- InHgBaF$_{7}$ (space group #1): hybrid DFT (HSE06) E$_{form}$ -2.70 eV per atom
- RhCaSi$_{3}$ (space group #107): DFT (r2SCAN) E$_{form}$ -0.64 eV per atom
- GaIn$_{2}$LuO$_{6}$ (space group #146): DFT (PBE) lowest zone-center optical phonon frequency (negative if imaginary) 114.2 cm⁻¹
- cubic MnTlCl$_{3}$: r²SCAN+rVV10 E$_{form}$ -1.52 eV per atom
- PdF$_{2}$ (space group #14): DFT (r2SCAN) G 29.9 GPa, modulus of elasticity in tension 82 GPa
- AlPSe$_{4}$ (space group #82): DFT (PBEsol) single-crystal elastic constant C33 35.17 GPa, single-crystal elastic constant C44 23.49 GPa, Poisson's ratio ν$_{H}$ in the Hill approximation 0.234, polycrystalline longitudinal sound velocity 3.132 km/s, polycrystalline transverse sound velocity 1.847 km/s, Debye temperature (elastic) 207.2 K
- Ga$_{2}$Y (space group #191): AM05 DOS within ~0.2 eV of E$_{F}$ 0.420 states/eV per atom, average electron speed at the Fermi level 6.350 10⁵ m/s
- LiCN (space group #186): r²SCAN, of the electrons alone refractive index n 1.476, birefringence 0.120
- GeP$_{2}$S (space group #31): r²SCAN+rVV10 average electron effective mass 0.37 m0
- AlNaH$_{4}$ (space group #141): DFT (r2SCAN) ρ 1.18 g/cm³, energy above the lowest-energy combination of other phases 44 meV atom⁻¹, E$_{coh}$ 2.50 eV per atom; vs measured: AlNaH4 (tetragonal, I41/a): density 1.28 g/cm³
- Ga$_{3}$Ca (space group #221): r²SCAN, for the best-conducting or the mean polarisation energy of the lowest-lying plasmon mode for the most conducting or the mean polarization 13.43 eV
- Li2ZnO2 (space group P21/c): DFT (r2SCAN) V/N 9.3 A^3/atom
- Ca$_{2}$GeO$_{4}$ (space group #62): DFT (r2SCAN) E$_{form}$ -2.80 eV per atom
- hexagonal Rb3Sb (space group P63/mmc): r²SCAN with independent particles and r²SCAN's gap electronic contribution to the relative permittivity at the independent-particle level 6.94, polarization-dependent absorption edge shift 0.19 eV
- Ni$_{4}$HfP$_{2}$ (space group #136): DFT (PBEsol) E$_{form}$ -0.86 eV per atom
- Au (space group #139): DFT (PBE) V/N 17.9 A^3/atom; vs measured: Au (Fm-3m): volume 16.96 Å³/atom (diffraction)
- Al$_{5}$Ga (space group #12): DFT (r2SCAN) DOS within ~0.2 eV of E$_{F}$ 0.379 states/eV per atom
- IrY$_{3}$I$_{3}$ (space group #193): r²SCAN+rVV10 ρ 5.78 g/cm³, energy above the lowest-energy combination of other phases 233 meV atom⁻¹, E$_{coh}$ 4.65 eV per atom, density of states at the Fermi level 0.46 per eV per atom
- NbN on nitride planes Al·Al·Al·Al·Al·Al·Al·Al·Al·Al·Al·Ga·Ga on GaN at −1% strain, In in channel plane 2: LDA (remark: planes in order from the GaN) sheet carrier density n$_{s}$ 33.2 10¹²/cm², mean energy barrier height 1.80 eV, minimum nitride-plane buckling Δz$_{min}$ 0.56 angstrom, 2DEG depth 3.40 angstrom, sub-band splitting 0.977 eV
- Rb4BeP2 (space group R-3m): r²SCAN+rVV10, fully quasi-harmonic mean linear thermal expansion coefficient at 300 K within the full quasi-harmonic approximation (r2SCAN) 27.4 ×10⁻⁶ K⁻¹
- Sb$_{2}$O$_{2}$IBr (space group #8): r²SCAN+rVV10 ρ 5.62 g/cm³, energy above the lowest-energy combination of other phases 32 meV atom⁻¹, E$_{coh}$ 3.40 eV per atom
- Ta3GeSi5 (space group C2), neutral Si-on-Ta antisite (10-fold site), 27-atom cell: DFT (PBE) mean outward relaxation of the nearest neighbours around the defect 0.006 angstrom, largest displacement magnitude among host-lattice atoms 0.253 angstrom
- VSrBaO$_{4}$ (space group #107): r²SCAN+U site magnetic moment (max.) 0.77 μ_B, saturation magnetization 0.00 T
- rutile-type OsO$_{2}$, 7.5 GPa: DFT (PBE) lowest zone-center optical phonon frequency (negative if imaginary) 152.9 cm⁻¹